Values from experiment

composition & method & volume of the unit cell [Å³] \\
\hline
Ag2P2PbO7 (P-1, 24 atoms per cell, diffraction) & experiment & 340.1 \\
Ba2CdOsO6 (double perovskite, Fm-3m, 40 atoms per cell) & experiment & 585 \\
PbSe (Fm-3m, 8 atoms per cell, 298 K, diffraction) & experiment & 229.4 \\
LiCoO2 (hexagonal, ordered rocksalt, R-3m, hexagonal axes, 12 atoms per cell, 298 K) & experiment & 96.42 \\